{"compound": "rock-salt cadmium selenide", "expt.": "CdSe (P63mc): volume 28.05 Å³/atom (diffraction)", "method": "r2SCAN meta-GGA", "V/N [Å³/atom]": 23.0}
{"compound": "Sr2Pt4CuSn3", "space_group": "P-4m2", "method": "r2SCAN meta-GGA", "lightness in the CIE L*a*b* color space": 77, "CIELAB red-green coordinate a*": -1, "color parameter b*": 4, "CIELAB chroma C*": 5}
{"compound": "BaAgScSe3", "space_group": "P21/m", "system": "K on Ba's site", "method": "r²SCAN+rVV10 with HSE06 band edges", "(0/-1) thermodynamic transition level above the valence band edge [eV]": 0.03, "(0/-1) thermodynamic transition level below the conduction band edge [eV]": 1.39}
{"compound": "diamond (carbon)", "system": "beryllium-hydrogen pair (Be_{C}–H_{i})", "method": "HSE06 hybrid DFT", "total magnetisation (charge state 0) [Bohr magnetons]": 1, "total magnetisation (charge state -1) [Bohr magnetons]": 0}
{"compound": "α-SrCr2O4", "method": "HSE06 hybrid DFT", "max abs(m) in Cr atomic spheres [Bohr magnetons]": 2.44}
{"compound": "Na3PtO4", "space_group": "P2/c", "method": "r²SCAN shifted to the HSE06 gap", "calculated E_onset − Eg [eV]": 0.03, "direct absorption onset at α = 10 μm⁻¹ [eV]": 1.50, "limiting efficiency of a 0.5-micrometre-thick solar cell based on the direct absorption spectrum [%]": 31.1}
{"compound": "a-Ti0.52La0.48O1.76", "method": "r²SCAN+rVV10", "remark": "a learned potential made the glass", "Cahill-Pohl minimum thermal conductivity at room temperature [W/(m·K)]": 0.88, "high-temperature k_min from the Cahill model [W/(m·K)]": 0.98, "vL [km/s]": 5.14, "transverse elastic wave velocity [km/s]": 2.51}
{"compound": "FeOCl", "space_group": "Pmmn", "system": "at 600 K", "method": "r²SCAN+U+rVV10", "median group velocity vg of the heat carriers in the most thermally resistive direction [km/s]": 1.8, "median relaxation time of heat-carrying phonons along the lowest-κ direction [ps]": 30}
{"compound": "YScCu", "space_group": "P31m", "system": "neutral copper vacancy (V_{Cu}) (3-fold site), 27-atom supercell", "method": "BEEF-vdW", "density of states within about 0.4 eV of the Fermi energy [states/eV per atom]": 1.011}
{"compound": "amorphous Co74B26", "method": "r2SCAN meta-GGA", "remark": "a learned potential made the glass", "harmonic vibrational heat capacity per unit mass at 500 K [J/(g K)]": 0.501, "harmonic vibrational heat capacity per unit mass at 600 K [J/(g K)]": 0.512}
{"compound": "C12H12Br2CdN2O2", "space_group": "P-1", "system": "conduction-band electrons", "method": "HSE06 + spin-orbit coupling", "(PF/τ)_max (300 K) [×10¹⁰ W/(m K² s)]": 5.8, "(PF/τ)_max (600 K) [×10¹⁰ W/(m K² s)]": 9.0, "(PF/τ)_max (900 K) [×10¹⁰ W/(m K² s)]": 10}
{"compound": "Ti4Cu2O", "space_group": "Fd-3m", "method": "r2SCAN meta-GGA", "remark": "the magnetic order is undecided", "total magnetic moment per atom [Bohr magnetons per atom]": 0.32}
{"compound": "gallium(III) oxide", "space_group": "Pbcn", "system": "lithium in an interstitial position (Li_{i})", "method": "HSE06 hybrid DFT", "(+1/0) thermodynamic transition level above the valence band edge [eV]": 4.28, "(+1/0) thermodynamic transition level below the conduction band edge [eV]": 0.01}
{"compound": "Ca4LaIr", "space_group": "I4/m", "method": "DFT (PBEsol)", "volumetric mass density [g/cm3]": 3.79, "energy above the lowest-energy combination of other phases [meV atom⁻¹]": 12, "D(EF) [per eV per atom]": 0.76}
{"compound": "ordered LiGe0.5Si0.5S2", "space_group": "Pmn21", "method": "r²SCAN shifted to the HSE06 gap", "calculated E_onset − Eg [eV]": 0.39, "direct absorption onset at α = 10 μm⁻¹ [eV]": 2.98, "direct absorption coefficient at 589 nm [per μm]": 0.00, "limiting efficiency of a 0.5-micrometre-thick solar cell based on the direct absorption spectrum [%]": 5.2}
{"compound": "ZrSnSeS3", "space_group": "Pmn21", "method": "r²SCAN+rVV10", "bulk elastic modulus [GPa]": 34}
{"compound": "GeSb2Se4", "space_group": "R3m", "method": "r²SCAN+rVV10", "average phonon frequency [cm^-1]": 111, "Debye temperature from the mean lattice vibrational frequency [K]": 212, "maximum phonon gap [cm^-1]": 0, "zero-point energy [meV atom⁻¹]": 20.6, "specific heat capacity at constant volume cV (T = 298 K) [J/(g K)]": 0.269}
{"compound": "Ca3Mg9Pd2", "space_group": "Immm", "method": "r2SCAN meta-GGA", "absorption cross section per particle volume (C_abs/V) for a small sphere immersed in water, 400 to 700 nm [μm²/μm³]": 32, "absorption cross section per particle volume (C_abs/V) for a small sphere immersed in water, 700 to 1350 nm [μm²/μm³]": 2.5}
{"compound": "Li3Ga2", "space_group": "R-3m", "system": "(0001) surface, ending in half a plane of Li over Li and Ga", "method": "r2SCAN meta-GGA", "work function φ [eV]": 2.85}
{"compound": "RbAgAsCl6", "space_group": "C2", "method": "SevenNet-l3i5 (machine-learned potential)", "Voigt–Reuss–Hill shear modulus [GPa]": 4.47, "aggregate Young's modulus Y (VRH) [GPa]": 11.95, "Hill-averaged Poisson ratio": 0.336, "longitudinal sound speed in the polycrystalline material [km/s]": 2.556, "polycrystalline transverse sound velocity [km/s]": 1.270, "Debye temperature ΘD from the average sound velocity [K]": 133.7}
{"compound": "RuIrF6", "space_group": "R-3", "method": "r2SCAN meta-GGA", "binding energy per atom relative to free atoms (SOC included) [eV atom⁻¹]": 3.93}
{"compound": "CeHf3O8", "space_group": "P1", "system": "Hf 4f7/2 photoelectron line", "method": "HSE06 hybrid DFT", "binding energy with respect to the top of the valence band [eV]": 13.61}
{"compound": "junction between β-Al0.25In0.25Ga1.5O3 and β-Al0.5In0.25Ga1.25O3 grown on β-Al0.5In0.5GaO3(010)", "method": "a dielectric-dependent hybrid + spin-orbit coupling", "remark": "this method failed a lab check: barrier for holes", "valence band offset (first layer relative to the second layer) [eV]": -0.0650}
{"compound": "AgHg2InSe4", "space_group": "I-42m", "method": "r²SCAN+rVV10", "bulk elastic modulus [GPa]": 51}
{"compound": "lanthanum copper oxytelluride", "space_group": "P4/nmm", "method": "r²SCAN+rVV10", "ΔEf [eV atom⁻¹]": -2.11}
{"compound": "Sc7As3Te6", "space_group": "C2/m", "method": "r²SCAN+rVV10", "shear modulus G [GPa]": 38, "Young's modulus (Y) [GPa]": 93}
{"compound": "vaterite-type yttrium borate", "space_group": "C2/c", "system": "conduction-band electrons", "method": "r²SCAN + spin-orbit coupling", "thermoelectric power (TEP) at room temperature with doping of 1e+18 per cubic centimetre [μV/K]": -644, "thermoelectric power (TEP) at room temperature with doping of 1e+19 per cubic centimetre [μV/K]": -447, "thermoelectric power (TEP) at room temperature with doping of 1e+20 per cubic centimetre [μV/K]": -257, "thermoelectric power (TEP) at room temperature with doping of 1e+21 per cubic centimetre [μV/K]": -91}
{"compound": "TiFe4P2", "space_group": "P42/mnm", "method": "r2SCAN meta-GGA", "ε″ (interband, 3 eV)": 16, "ε″ (interband, 5 eV)": 7.6}
{"compound": "Ca2YNi6Zn9", "space_group": "P6/mmm", "method": "r2SCAN meta-GGA", "reflectance at 450 nm [%]": 51, "reflectance at 550 nm [%]": 55, "reflectance at 633 nm [%]": 59, "reflectance at 650 nm [%]": 60}
{"compound": "CsCaCuH4", "space_group": "P21/m", "method": "r2SCAN meta-GGA", "elastic constant C46 [GPa]": 1.1}
{"compound": "Cu3AsTe4", "space_group": "I-42m", "method": "Meep, on r²SCAN", "extinction ratio of the wire grid at 193 nm [dB]": 19.5, "wire-grid polarizer transmittance at 193 nm [%]": 29}
{"compound": "CsBiZn2Br8", "space_group": "R-3", "method": "r²SCAN+rVV10 shifted to the HSE06 gap", "direct absorption onset at α = 1 μm⁻¹ [eV]": 3.79, "calculated E_onset − Eg [eV]": 0.16, "direct absorption onset at α = 10 μm⁻¹ [eV]": 4.06, "direct absorption coefficient at 589 nm [per μm]": 0.00, "limiting efficiency of a 0.5-micrometre-thick solar cell based on the direct absorption spectrum [%]": 0.3}